crystal  symmetry  case  expt.  functional  remark  result
kesterite CZGS  I-4  -  band gap 2.11 eV (10 K, optical transmission)  HSE06  -  calculated band-gap energy 1.9 eV
LiMg2AlTe4  I-4  -  -  HSEsol  -  calculated band-gap energy 3.0 eV
platinum(IV) oxide  C2/m  -  PtO2 (phase not stated): formation enthalpy -133.3 kJ/mol  r2SCAN  -  ΔHf -0.6 eV per atom
barium manganite  R-3m  -  -  r2SCAN  -  ΔHf -2.6 eV per atom
A15 CoV3  -  -  -  MACE-MPA-0 (machine-learned potential)  without LO-TO splitting  ω_max(Γ) 177 cm-1
zinc(II) oxide  F-43m  uniaxial strain ∥ [110]: +2.4%  unstrained ZnO (zinc blende, F-43m): band gap 3.27 eV  PBE  -  calculated Eg^dir 0.551 eV
CuBeScS3  R-3m  temperature: 300  -  Boltzmann equation in PET-MAD, on a structure that the potential relaxed and DFT didn't  -  orientationally averaged κph at T = 300 K from the BTE with MLIP force constants 6.80 W/m-K; orientation-averaged phonon thermal conductivity at 300 K excluding phonon-isotope scattering (BTE with MLIP force constants) 6.86 W/m-K; mean ratio of phonon linewidth to phonon frequency at 300 K from the Boltzmann equation with MLIP force constants 2.1 %; wave-like tunneling fraction of κL at 300 K from the Boltzmann transport equation with a machine learning potential 6 %; relative contribution of four-phonon processes to the scattering of heat-carrying modes at 300 K, from the Boltzmann transport equation with a machine-learned potential 8 %; thermal-conductivity-weighted median phonon mean free path at 300 K from the BTE with a machine-learning interatomic potential 20.2 nm
K2Te5  C2/m  -  -  r2SCAN+rVV10  -  atomic volume 37 Å³ per atom
CaCu  P63/mmc  -  -  phonons alone in PBEsol, at 300 K  -  electronic mean free path ℓ at T = 300 K 16.7 nm
LiNbWO6  R3  -  -  r2SCAN  -  ρ 5.98 g cm⁻³; formation energy ΔEcp relative to the most competing phases 19 meV per atom; cohesive energy 6.24 eV per atom
C2PtRb2  P-3m1  -  -  G0W0 with the Wannier-Mott model (from r2SCAN)  with the Wannier-Mott model standing in for that equation  calculated optical bandgap at the G0W0/BSE level 1.94 eV
CHfNTa  P3m1  -  -  MACE-MPA-0 (machine-learned potential)  -  ΔHf -1.1 eV per atom
CuP2Si  I-42d  -  -  r2SCAN  -  ρ 3.60 g cm⁻³; formation energy ΔEcp relative to the most competing phases 68 meV per atom; cohesive energy 4.01 eV per atom; electronic density of states at the Fermi level N(EF) 0.59 per eV per atom
Rb2NiBr2Cl2  Cmmm  -  -  r2SCAN  -  ρ 3.20 g cm⁻³
Be2F5Rb  C2  -  -  r2SCAN  -  r2SCAN electronic dielectric constant 1.78
yttrium sesquitelluride  Fddd  -  -  r2SCAN  -  ρ 5.26 g cm⁻³; formation energy ΔEcp relative to the most competing phases -111 meV per atom; cohesive energy 4.71 eV per atom
PrYCl6  P-6  -  -  r2SCAN  -  low-frequency dielectric constant 9
breithauptite (nickel antimonide)  P63/mmc  -  -  r2SCAN  -  lowest zone-center optical phonon frequency (negative if imaginary) 130.1 cm-1; phonon-limited in-plane resistivity ρab at 300 K 7.721 micro-ohm cm; c-axis electron-phonon resistivity at 300 K 9.982 micro-ohm cm; electron-phonon coupling strength λ 0.277; electron mean free path at 300 K 12.86 nm
K2NaOsO6  Fmm2  -  -  r2SCAN  -  ρ 4.43 g cm⁻³; formation energy ΔEcp relative to the most competing phases 34 meV per atom; cohesive energy 4.22 eV per atom
Cr3GeC  Cmcm  wavelength: 633, thickness: 10  -  PBEsol  -  b* value 7; C* 7; solar absorptance of a flat surface 42 %; visible light transmittance of a film 10 nm thick 22 %; width of the photon-energy interval showing hyperbolic behaviour 0.00 eV; difference in %R between polarizations (λ = 633 nm) 10 points
S5TaV  Pmm2  2D form, 2L  -  PBE+D3(BJ)  -  cleaving energy 0.3 J/m²
thallium(III) iodate  R-3  -  -  an optimally tuned hybrid with spin-orbit coupling  -  calculated band-gap energy 4.2 eV
CuAlO2:Mg (N_Mg = 10^18.5 cm⁻³, T_growth = 800 °C, anion share = 1, Cu share = 1)  -  -  -  Ours   (r2SCAN)  -  base-10 logarithm of the hole concentration per cm³ 18.54; log10 of the compensating charge density in cm⁻³ 12.3; supersaturation (μ − μ_sat) -0.842 eV
FePdSb4  P2/m  -  -  r2SCAN  -  ρ 8.15 g cm⁻³; formation energy ΔEcp relative to the most competing phases 35 meV per atom; cohesive energy 3.30 eV per atom; electronic density of states at the Fermi level N(EF) 0.22 per eV per atom